Computed values

According to HSE06, Sc2BAlN4 in P4/mmm has a calculated energy band gap of 1.03 eV.

According to GW (G₀W₀@r2SCAN), OsSi2P4 in Cmc21 (start: r²SCAN) has a calculated energy band gap of 1.59 eV.

According to GW (G₀W₀@r2SCAN), KScGeS₄ in P2₁ has a calculated energy band gap of 3.75 eV.

At the LDA level, an ultrathin sheet of GaS (constrained to the GaSe lattice) (remark: without LO-TO splitting) shows a highest Γ-point phonon frequency of 336 cm-1.

According to r2SCAN+U+rVV10, FeCl₂F in Cc has a crystallographic density Dx of 3.31 g cm⁻³ and a decomposition energy (negative if stable) of 128 meV atom⁻¹.

According to r2SCAN+rVV10, RbCuAu₂ in P6/mmm has a solar-weighted absorptance of a planar surface of 38 %, a plasmonic FOM (−Re ε/Im ε) at 633 nm of 1.15 and a reflectivity at 633 nm of 50 %.

According to HSE06, BaN in C2/m has a ΔHf of -0.42 eV/atom.

According to r2SCAN's bands fitted to HSE06's (with spin-orbit coupling), ZnBe₂S₃ in Cc has an input bandgap (HSE06+SOC) of 4.08 eV.

According to PBE, the (100) surface of LaRu2Si2 in I4/mmm (4.2 Å film) has an average DOS within approximately ±0.2 eV of the Fermi level of 0.809 states/eV per atom.

According to MACE-MPA-0 (machine-learned potential), CsCl-type InRh has a volume of 17.0 Å³ per atom. When it is measured, the volume is 16.32 Å³/atom (diffraction).

According to r2SCAN, La₂YMn₃P₃O₃ in Cmme has a volume of 17.6 Å³ per atom.

At the PBEsol level, Sc2PCl2 in P-3m1 shows a ρ(300 K) for 8 nm × 8 nm wire of 29.2 μΩ·cm.

At the PBE level, CaMg₂As₂ in P3̄m1 shows an electron effective mass of 0.37 mₑ.

At the r2SCAN level, NaTbW₂O₈ in P2 shows a crystallographic density Dx of 7.50 g cm⁻³.

At the r2SCAN level, VMoN₂ in Imm2 shows a K0 of 365 GPa.

According to PET-OMAD-S (machine-learned potential), ZnAgSb in F4̄3m has a ΔHf of 0.09 eV/atom.

According to r2SCAN, Li₃La₃HgTl₂ in P6̄2m has a crystallographic density Dx of 6.99 g cm⁻³, a decomposition energy (negative if stable) of 24 meV atom⁻¹, an atomization energy per atom of 2.75 eV/atom and a density of states at the Fermi energy of 0.97 per eV per atom.

At the PBEsol level, MgRu2 in Fd-3m shows an average DOS within approximately ±0.2 eV of the Fermi level of 1.318 states/eV per atom, a spin polarisation in the vicinity of the Fermi level of 3.76 %, a Hill-averaged shear modulus GH of 34.92 GPa, a VRH Young's modulus of 98.39 GPa, a second-order elastic constant C11 of 197.1 GPa and a second-order elastic constant C12 of 171.1 GPa.

At the PW91 level, a titanium-for-aluminum substitution (TiAl) in ordered Ga₀.₅Al₀.₅As₀.₅Sb₀.₅ in P3m1 (1/9 substitution) (remark: doubtful: the moment doesn't fit the electron count, so bands are partly filled on this k-mesh) shows a total magnetization of the cell of 0.656 Bohr magnetons and a largest atomic spin magnetic moment of 0.463 Bohr magnetons.

According to HSE06, CsOH in R3m has a calculated energy band gap of 4.86 eV.

According to r2SCAN, Hg₂AuNbF₆ in P3̄1m has a minimum plasma energy over polarizations of 0.07 eV, a solar-weighted absorptance of a planar surface of 41 %, a plasmonic FOM (−Re ε/Im ε) at 633 nm of 6.04, a reflectivity at 633 nm of 65 % and a visible light transmission (VLT) at 10 nm film thickness of 91 %.

According to r2SCAN, LaAlSi in P4/nmm (remark: the magnetic order is undecided) has a max. atomic moment of 0.05 Bohr magnetons, a saturation magnetisation μ_0M_s of 0.02 T, an absolute spin polarisation at the Fermi level of 0.0 % and an E(lowest non-FM order) − E(FM) of 0.1 meV per magnetic atom.

According to GLLB-SC, ordered WS₁.₅Se₀.₅ in P3m1 has an electron effective mass of 0.51 mₑ.

At the PBEsol level, AlBP2 in P-4m2 shows a Debye temperature from elastic constants of 702.2 K.

At the revPBE level, Rb₄BrF₃ in Pm3̄m shows a ΔHf of -2.51 eV/atom.

According to HSE06, Ba2LaIrO6 in C2/m has a max. atomic moment of 0.89 Bohr magnetons, a saturation magnetisation μ_0M_s of 0.00 T and an E(lowest non-FM order) − E(FM) of -30 meV per magnetic atom.

According to r2SCAN with independent particles and HSE06's gap, where absorption reaches 1 per μm, K₂₂Si₁₀O₂₁ in P1 has a photon energy at which the absorption coefficient reaches 1 μm⁻¹ of 2.24 eV.

According to PET-MAD-S 1.6+D3(BJ) (machine-learned potential), a sheet of WSeTe in P-3m1 (4 layers) has an energy of cleavage of 0.44 J m⁻².

At the r2SCAN level, Sc2Ni3Si5 in Ibam shows a calculated energy band gap of 0.00 eV.

At the r2SCAN level, LiBO₂ in P2₁ shows a crystallographic density Dx of 2.20 g cm⁻³, a decomposition energy (negative if stable) of 21 meV atom⁻¹ and an atomization energy per atom of 5.90 eV/atom. Experimentally, LiBO2 (P21/c) has a density of 2.223 g/cm³ (298 K).

At the r2SCAN+rVV10, from the Fermi surface level, RuGaAl in P4/mmm shows a direction-averaged plasma frequency of 1.52 eV.

At the HSE06@PBE level, MgHgZnS₃ in P3m1 shows a calculated energy band gap of 1.92 eV.